tetragonal Mn3N2 (manganese(II) nitride) (space group I4/mmm, no. 139) by OFR2 (remark: not the ground state) → density of states within about 0.2 eV of the Fermi energy 0.649 states/eV per atom, near-E_F spin polarization -43.30 %, max. atomic spin moment m_s 2.848 μ_B; vs expt.: ordered moment = 3.4 μB (for Mn, 11 K, neutron powder diffraction)
cubic Rb2NaBeF6 (space group Fm-3m, no. 225) by HSE (remark: doubtful: the average over energy may be far from the value at the Fermi level itself, and can even change the other way) → density of states within about 0.2 eV of the Fermi energy 1.224 states/eV per atom
rhombohedral WRu4NiAl2 (space group R-3m, no. 166), -1.2% biaxial strain in the (10-10) plane by r²SCAN → density of states within about 0.2 eV of the Fermi energy 0.643 states/eV per atom, energy relative to the unstrained structure 5.873 meV atom⁻¹, direction-averaged in-plane stress σ_ip (positive for tension) -5.953 GPa
orthorhombic ordered V2Al0.5Ga0.5 (space group Cmmm, no. 65) by DFT-LDA → density of states within about 0.2 eV of the Fermi energy 0.874 states/eV per atom
rock-salt YSe (space group Fm-3m) by GGA-PBEsol → density of states within about 0.2 eV of the Fermi energy 0.492 states/eV per atom, average Fermi velocity 8.498 10⁵ m/s
rhombohedral MnHgTe2 (space group R-3m, no. 166), (11-20) surface plane, 5.7 Å film by r²SCAN → density of states within about 0.2 eV of the Fermi energy 0.416 states/eV per atom, near-E_F spin polarization 51.08 %, max. atomic spin moment m_s 3.919 μ_B
cubic V2MoCu (space group Fm-3m, no. 225) by r2SCAN+SOC → density of states within about 0.2 eV of the Fermi energy 1.187 states/eV per atom
rhombohedral ZnGa (space group R-3m, no. 166) by vdW-DF3-opt2 → density of states within about 0.2 eV of the Fermi energy 0.310 states/eV per atom, average Fermi velocity 13.69 10⁵ m/s
L11 PtCu (space group R-3m) by GGA-PBEsol → density of states within about 0.2 eV of the Fermi energy 0.421 states/eV per atom, average Fermi velocity 7.412 10⁵ m/s, G_Hill 89.79 GPa, isotropic Young's modulus in the Voigt–Reuss–Hill (VRH) scheme 238.4 GPa, C11 407.8 GPa, C12 163.2 GPa
tetragonal V5W2 (space group I4/mmm, no. 139) by GGA-PBEsol → density of states within about 0.2 eV of the Fermi energy 1.213 states/eV per atom
tetragonal HfZr4Zn (space group P4/mmm, no. 123) by DFT-LDA → density of states within about 0.2 eV of the Fermi energy 1.337 states/eV per atom
cubic Ca2CuSi (space group Fm-3m, no. 225), on the lattice of Ca2AgSi by GGA-PBEsol → density of states within about 0.2 eV of the Fermi energy 0.462 states/eV per atom, average Fermi velocity 5.128 10⁵ m/s, ħω_p (directional average) 4.172 eV, product of resistivity and electron mean free path, averaged over directions 15.72 10⁻¹⁶ Ω m²
tetragonal SrRhCoSi2 (space group I-4m2, no. 119), (1 0 0) surface plane, 4.0 Å film by LDA (VWN) → density of states within about 0.2 eV of the Fermi energy 0.772 states/eV per atom
CuNiO2 (space group I4122), +2% biaxial strain in the (100) plane by GGA-PBEsol → density of states within about 0.2 eV of the Fermi energy 0.676 states/eV per atom, energy relative to the unstrained structure 5.092 meV atom⁻¹, direction-averaged in-plane stress σ_ip (positive for tension) 4.028 GPa
rhombohedral BaPdAgGa (space group R3m, no. 160) by DFT-LDA → density of states within about 0.2 eV of the Fermi energy 0.574 states/eV per atom, average Fermi velocity 5.346 10⁵ m/s
tetragonal TiNb2As (space group I-4, no. 82), (1 0 0) surface plane, 10.2 Å film by GGA-PBEsol → density of states within about 0.2 eV of the Fermi energy 0.908 states/eV per atom
rhombohedral Sc2SiS (space group R-3m, no. 166) by OFR2 → density of states within about 0.2 eV of the Fermi energy 0.290 states/eV per atom, average Fermi velocity 4.537 10⁵ m/s
Sr2IrGe (space group Amm2), (110) surface, 9.5 Å film by HSE → density of states within about 0.2 eV of the Fermi energy 0.415 states/eV per atom
YScCu, (110) film, about 12 Å thick (on the ordered crystal's own axes), with Ag for the outermost Cu by HSE → density of states within about 0.2 eV of the Fermi energy 0.977 states/eV per atom
cubic perovskite calcium ferrate(IV) by HSE → density of states within about 0.2 eV of the Fermi energy 0.073 states/eV per atom, near-E_F spin polarization 100 %, max. atomic spin moment m_s 3.583 μ_B; vs expt.: CaFeO3 (Pnma): ordered moment = 3.5 μB (for Fe, the larger of two Fe moments, in a spiral model, at 15 K, by neutron diffraction, on a powder)
tetragonal PbHgTe2 (space group P4/mmm, no. 123) by DFT-LDA → density of states within about 0.2 eV of the Fermi energy 0.591 states/eV per atom
Sc5SeS5 (space group C2/m), (100) surface, 16.4 Å film by GGA-PBEsol → density of states within about 0.2 eV of the Fermi energy 0.401 states/eV per atom
Ga3Al2N4Sb (space group Cm), +3% biaxial strain in the (001) plane, other dimensions held by GGA-PBEsol → density of states within about 0.2 eV of the Fermi energy 0.198 states/eV per atom, direction-averaged in-plane stress σ_ip (positive for tension) 7.822 GPa
tetragonal AuInSb2 (space group P4/mmm, no. 123) by MS2 → density of states within about 0.2 eV of the Fermi energy 0.501 states/eV per atom